First-principles data

akimotoite (MgSiO3) (R-3), -0.75% uniaxial strain along [1-100] by HSE06 → theoretical bandgap energy 8.20 eV; vs lab value: unstrained MgSiO3 (enstatite, Pbca): band gap = 8.8 eV (300 K, normal-incidence specular reflectance)
FeRhSbO6 (P-31c) by HSE06 → theoretical bandgap energy 0.76 eV
monoclinic Pu2AgLiSe4 (P2/m, no. 10) by HSE06 → theoretical bandgap energy 1.64 eV
trigonal Al2Ga4Sb3P3 (P3m1, no. 156) by HISS → theoretical bandgap energy 0.52 eV
double perovskite NbInBa2O6 by r2SCAN → theoretical bandgap energy 4.04 eV
hexagonal Sc2Se (P63mc, no. 186) by HSE06 → theoretical bandgap energy 0.00 eV
monoclinic C7H5FeNO5 (P21/c, no. 14) by HSE06 → theoretical bandgap energy 1.51 eV
cubic PtSrRa2O6 (Fm-3m, no. 225) by HSE06 → theoretical bandgap energy 0.00 eV
(001)-oriented orthorhombic Al2CoHf surface (Cmcm, no. 63), 16.5 Å thick by mBEEF → theoretical bandgap energy 0.00 eV
trigonal Mn2HfPb3O9 (P-3m1, no. 164) by HSE06 → theoretical bandgap energy 2.35 eV
rhombohedral ZrSrP2 (R-3m, no. 166) by HSE06 → theoretical bandgap energy 0.00 eV
RbPbAsCl6 (P312) by HSE06 → theoretical bandgap energy 3.95 eV
K3MgCdBiO6 (C2) by HSEsol → theoretical bandgap energy 3.06 eV
triclinic PbNa4O4 (P-1, no. 2) by HSE06 → theoretical bandgap energy 2.82 eV
trigonal NpH3 (P-3m1, no. 164), ε_biax = +2.4% in the (0001) plane by HSE06 → theoretical bandgap energy 0.00 eV
monoclinic TiGeF6 (Cc, no. 9) by DD-r2SCANH with spin-orbit coupling → theoretical bandgap energy 7.11 eV
orthorhombic Zr6Si2BC (Amm2, no. 38), SL with (m, n) = (2, 2) by r2SCAN → theoretical bandgap energy 0.00 eV
tetragonal FeCuLuBaO5 (P4mm, no. 99), +1.5% axial strain in the [110] direction by PBEsol (remark: not the ground state) → theoretical bandgap energy 0.00 eV
(100)-oriented tetragonal IrCoLaGe2 surface (I-4m2, no. 119), 8.2 Å thick by LDA → theoretical bandgap energy 0.00 eV
tetragonal In2AuAg3Ca2 (P-4m2, no. 115) by HSE06 → theoretical bandgap energy 0.00 eV
Hg2Ga2S3Se (Cm) by HSE12s → theoretical bandgap energy 0.00 eV
orthorhombic Ca3SrTe4 (Cmmm, no. 65) by HSE06 → theoretical bandgap energy 2.31 eV
monoclinic Mo2BaTeO9 (P21, no. 4) by HSE06 → theoretical bandgap energy 4.09 eV
monoclinic InAg3O6 (C2/m, no. 12) by r2SCAN → theoretical bandgap energy 0.79 eV
tetragonal TiFeMgO4 (P41, no. 76) by HSE06 → theoretical bandgap energy 2.35 eV
C2H2Cu3I2N3 (P2/c) by HSE06 → theoretical bandgap energy 3.63 eV
monoclinic InSe (C2/m, no. 12), biaxially strained by -1.5% in the (100) plane, cell otherwise fixed by TASK → theoretical bandgap energy 2.05 eV; vs lab value: unstrained InSe (layered bulk crystal, polytype not specified, R3m): band gap = 1.35 eV (optical transmission)
InAlSb2 (P-4m2), +2% biaxial strain in the (001) plane, other dimensions held by TPSSh → theoretical bandgap energy 0.91 eV
hexagonal ErCsS2 (P63/mmc, no. 194) by DD-r2SCANH (remark: 4f levels left out) → theoretical bandgap energy 3.78 eV
orthorhombic IBr (Cmcm, no. 63) by HSE06+D3(BJ) → theoretical bandgap energy 2.39 eV
monoclinic TaBiO4 (P2/c, no. 13) by DD-r2SCANH → theoretical bandgap energy 4.23 eV; vs lab value: TaBiO4 (P-1): band gap = 2.77 eV (powder, UV-visible diffuse reflectance)
21R-SiC (R3m), +2.25% shear strain between [1-100] and [11-20] by PBEsol → theoretical bandgap energy 1.53 eV; vs lab value: unstrained SiC (21R, R3m): band gap = 2.86 eV (4.2 K, indirect, exciton gap (exciton binding energy not added))